Calculated properties

ordered ZnSe0.5S0.5 [#122], temperature: 300 by Boltzmann equation in PET-MAD, on a structure that the potential relaxed and DFT didn't => share of the lattice thermal conductivity that is tunnelling between modes at 300 K by the Boltzmann equation in a learned potential 1.00 %, share of the heat-carrying phonons' scattering that is by four-phonon collisions at 300 K by the Boltzmann equation in a learned potential 15.0 %, free path beyond which half of the heat is carried at 300 K by the Boltzmann equation in a learned potential 262.5 nm, lattice thermal conductivity along a at 300 K by the Boltzmann equation in a learned potential 19.41 W/(m K), lattice thermal conductivity along b at 300 K by the Boltzmann equation in a learned potential 19.41 W/(m K), lattice thermal conductivity along c at 300 K by the Boltzmann equation in a learned potential 19.19 W/(m K)
ordered Mg0.5Zn0.5Te0.5Se0.5 [#160], temperature: 300 by Boltzmann equation in PET-MAD, on a structure that the potential relaxed and DFT didn't => share of the lattice thermal conductivity that is tunnelling between modes at 300 K by the Boltzmann equation in a learned potential 0.68 %, share of the heat-carrying phonons' scattering that is by four-phonon collisions at 300 K by the Boltzmann equation in a learned potential 15.7 %, free path beyond which half of the heat is carried at 300 K by the Boltzmann equation in a learned potential 127.6 nm, lattice thermal conductivity along a at 300 K by the Boltzmann equation in a learned potential 16.51 W/(m K), lattice thermal conductivity along b at 300 K by the Boltzmann equation in a learned potential 16.51 W/(m K), lattice thermal conductivity along c at 300 K by the Boltzmann equation in a learned potential 13.42 W/(m K)
TiPt2O6 [#60], temperature: 300, grain: 50 by Boltzmann equation in PET-MAD, on a structure that the potential relaxed and DFT didn't => share of the lattice thermal conductivity that is tunnelling between modes at 300 K by the Boltzmann equation in a learned potential 1.34 %, share of the heat-carrying phonons' scattering that is by four-phonon collisions at 300 K by the Boltzmann equation in a learned potential 2.8 %, free path beyond which half of the heat is carried at 300 K by the Boltzmann equation in a learned potential 137.1 nm, lattice thermal conductivity along a at 300 K by the Boltzmann equation in a learned potential 28.04 W/(m K), lattice thermal conductivity along b at 300 K by the Boltzmann equation in a learned potential 22.31 W/(m K), lattice thermal conductivity along c at 300 K by the Boltzmann equation in a learned potential 31.86 W/(m K)
In5Ag3Cs2Te10 [#15], temperature: 300 by Boltzmann equation in PET-MAD, on a structure that the potential relaxed and DFT didn't => share of the lattice thermal conductivity that is tunnelling between modes at 300 K by the Boltzmann equation in a learned potential 41.75 %, share of the heat-carrying phonons' scattering that is by four-phonon collisions at 300 K by the Boltzmann equation in a learned potential 15.5 %, free path beyond which half of the heat is carried at 300 K by the Boltzmann equation in a learned potential 24.4 nm, lattice thermal conductivity along a at 300 K by the Boltzmann equation in a learned potential 0.38 W/(m K), lattice thermal conductivity along b at 300 K by the Boltzmann equation in a learned potential 0.45 W/(m K), lattice thermal conductivity along c at 300 K by the Boltzmann equation in a learned potential 0.22 W/(m K)
WLa2O6 [#15], temperature: 300 by Boltzmann equation in PET-MAD, on a structure that the potential relaxed and DFT didn't => share of the lattice thermal conductivity that is tunnelling between modes at 300 K by the Boltzmann equation in a learned potential 21.87 %, share of the heat-carrying phonons' scattering that is by four-phonon collisions at 300 K by the Boltzmann equation in a learned potential 3.2 %, free path beyond which half of the heat is carried at 300 K by the Boltzmann equation in a learned potential 15.7 nm, lattice thermal conductivity along a at 300 K by the Boltzmann equation in a learned potential 2.06 W/(m K), lattice thermal conductivity along b at 300 K by the Boltzmann equation in a learned potential 1.90 W/(m K), lattice thermal conductivity along c at 300 K by the Boltzmann equation in a learned potential 2.40 W/(m K)
SnSe2 (tin diselenide) [#164], temperature: 300 by Boltzmann equation in PET-MAD, on a structure that the potential relaxed and DFT didn't => share of the lattice thermal conductivity that is tunnelling between modes at 300 K by the Boltzmann equation in a learned potential 1.68 %, share of the heat-carrying phonons' scattering that is by four-phonon collisions at 300 K by the Boltzmann equation in a learned potential 5.3 %, free path beyond which half of the heat is carried at 300 K by the Boltzmann equation in a learned potential 22.5 nm, lattice thermal conductivity along a at 300 K by the Boltzmann equation in a learned potential 7.30 W/(m K), lattice thermal conductivity along b at 300 K by the Boltzmann equation in a learned potential 7.30 W/(m K), lattice thermal conductivity along c at 300 K by the Boltzmann equation in a learned potential 0.65 W/(m K) [measured: thermal conductivity 6.9 W/(m K) (single crystal, in the basal plane, 300 K, laser flash), thermal conductivity 0.9 W/(m K) (single crystal, along c, 300 K, laser flash)]
MoLaN3 [#15], temperature: 300 by Boltzmann equation in PET-MAD, on a structure that the potential relaxed and DFT didn't => share of the lattice thermal conductivity that is tunnelling between modes at 300 K by the Boltzmann equation in a learned potential 50.21 %, share of the heat-carrying phonons' scattering that is by four-phonon collisions at 300 K by the Boltzmann equation in a learned potential 12.9 %, free path beyond which half of the heat is carried at 300 K by the Boltzmann equation in a learned potential 1.6 nm, lattice thermal conductivity along a at 300 K by the Boltzmann equation in a learned potential 0.77 W/(m K), lattice thermal conductivity along b at 300 K by the Boltzmann equation in a learned potential 0.66 W/(m K), lattice thermal conductivity along c at 300 K by the Boltzmann equation in a learned potential 1.04 W/(m K)
IrHfAs [#216], temperature: 300 by Boltzmann equation in PET-MAD, on a structure that the potential relaxed and DFT didn't => share of the lattice thermal conductivity that is tunnelling between modes at 300 K by the Boltzmann equation in a learned potential 0.55 %, share of the heat-carrying phonons' scattering that is by four-phonon collisions at 300 K by the Boltzmann equation in a learned potential 3.6 %, free path beyond which half of the heat is carried at 300 K by the Boltzmann equation in a learned potential 53.8 nm, lattice thermal conductivity along a at 300 K by the Boltzmann equation in a learned potential 10.96 W/(m K), lattice thermal conductivity along b at 300 K by the Boltzmann equation in a learned potential 10.96 W/(m K), lattice thermal conductivity along c at 300 K by the Boltzmann equation in a learned potential 10.96 W/(m K)